Simulation summary

At the DFT-r2SCAN level, orthorhombic CoFeP$_2$ in No. 26 shows a magnetic moment of 0.00 Bohr magnetons per atom.
According to r²SCAN+rVV10, SnP2Se6 in Fdd2 (remark: without LO-TO splitting) has a highest-frequency Γ mode without LO–TO splitting of 495 1/cm.
According to r²SCAN+rVV10, NbVO2F4 in P1 has a ρ of 3.85 g/cm3 and an atomisation energy per atom of 5.81 eV atom⁻¹.
According to DFT-HSE06, orthorhombic BeBr$_3$Cu in No. 17 has a theoretical direct band gap of 3.50 eV.
At the MACE-MPA-0 (machine-learned potential) level, orthorhombic Ge$_2$HfSi$_2$V$_2$Zr in No. 25 (1/1 SL) (remark: doubtful: it relaxed to a cell whose proportions differ from the given one's by over 8%) shows an enthalpy of formation of -0.32 eV atom⁻¹.
According to DFT-r2SCAN, tetragonal HgInNb$_3$Ti$_3$ in No. 99 has an enthalpy of formation of -0.12 eV atom⁻¹.
At the DFT-PBEsol level, wurtzite zinc telluride in No. 186 (+0.8% [0001] uniaxial strain) (remark: without LO-TO splitting) shows a highest-frequency Γ mode without LO–TO splitting of 184 1/cm. Experimentally, unstrained ZnTe (zinc blende, F-43m) has a highest zone-centre phonon of 177 cm⁻¹ (single crystal, 300 K, off-resonance Raman).
According to DFT-HSE06, FeV2Se4 in Cm has a highest magnetic moment on any atom of 3.72 μ_B, a magnetization of 0.00 T and a magnetic energy difference ΔE = E$_{other}$ − E$_{FM}$ (lowest-energy other order) of -12 meV per magnetic atom.
At the DFT-PBEsol level, rhombohedral CNbW in No. 160 (constrained to the WMoC lattice) shows an electronic DOS in a window of about ±0.2 eV centered on the Fermi energy of 0.572 states/eV per atom, a ⟨v$_F$⟩ of 5.507 10⁵ m/s, a ħω_p (directional average) of 6.444 eV, an ω$_p$ (basal plane) of 6.549 eV, a ħω_p,c of 6.229 eV and an orientationally averaged ρλ figure of merit of 7.190 10⁻¹⁶ Ω m².
According to r²SCAN+rVV10, rhombohedral Li$_2$MgN$_2$Zn in No. 160 has an enthalpy of formation of -0.62 eV atom⁻¹.
According to DFT-PBEsol, hexagonal nickel monoaluminide in No. 187 (constrained to the AgAl lattice) (remark: without LO-TO splitting) has a highest-frequency Γ mode without LO–TO splitting of 126 1/cm.
According to r²SCAN+rVV10, monoclinic Ba$_2$H$_6$Ni in No. 12 has a theoretical direct band gap of 1.86 eV.